cubic scandium(III) oxide [Ia-3], F substitutional on O paired with a Mg substitutional on Sc (F_O–Mg_Sc) | r²SCAN | metastable transition level above valence band (0/-1): 4.71 eV
Ba2VO3H [Immm], at 12 GPa | GGA-PBEsol (remark: doubtful: it relaxed to a cell whose proportions differ from the given one's by over 8%) | net magnetic moment: 0.00 μB/atom
Al3B2P3Sb2 [R3m] | MACE-MPA-0 (machine-learned potential) | shear modulus (Hill average): 33.62 GPa | Young's modulus (Hill average): 89.84 GPa | elastic constant C11: 132.0 GPa | elastic constant C12: 62.72 GPa | elastic constant C13: 67.71 GPa | elastic constant C33: 169.0 GPa
InGa4AlP4Sb2 [Cm] | PET-MAD-S 1.6 (machine-learned potential) | shear modulus (Hill average): 36.70 GPa | Young's modulus (Hill average): 92.34 GPa | highest zone-centre vibration of the computed cell: 431.9 cm⁻¹ | energy of mixing from In5AlP4Sb2 and Ga5AlP4Sb2 in the Cm structure: 9.189 meV/atom | Poisson's ratio (Hill average): 0.258 | Vickers hardness (empirical estimate): 5.542 GPa
BaRhF5 [P212121] | HSE | calculated least direct gap: 4.10 eV | calculated band gap with spin-orbit coupling: 4.00 eV
Heusler Fe2TiGa | r²SCAN | net magnetic moment: 0.25 μB/atom
wurtzite boron monoarsenide [P63mc], -0.5% biaxial strain in the (10-10) plane | r²SCAN | lattice constant c: 5.551 Å | density: 5.244 g/cm³ | mean distance to the nearest neighbour: 2.060 Å | shortest distance from B to its first shell of neighbours: 2.060 Å | longest distance from B to its first shell of neighbours: 2.078 Å | strain normal to the (10-10) plane: 0.112 %; vs observed: unstrained BAs (F-43m): density 5.22 g/cm³
Sr3MoTe5 [Amm2] | r²SCAN | density: 5.08 g/cm³ | energy above competing phases: 317 meV/atom | cohesive energy: 3.63 eV/atom | states at Fermi level: 0.19 per eV per atom
WPt12 [Im-3], (001) face, 11.1 Å film | r2SCAN+D3(BJ) (remark: doubtful: it includes the strain energy of another functional's geometry) | surface energy: 2.44 J/m2
Hf2Zr6Ta2O21 [Ima2] | r²SCAN | net magnetic moment: 0.00 μB/atom
Ta4AuSiC2 [P-6m2], (11-20) face, 7.9 Å film | r²SCAN | work function: 4.16 eV
C15 HfCo2 [Fd-3m] | revPBE | volume: 13.9 Å³/atom; vs observed: volume 13.68 Å³/atom (diffraction)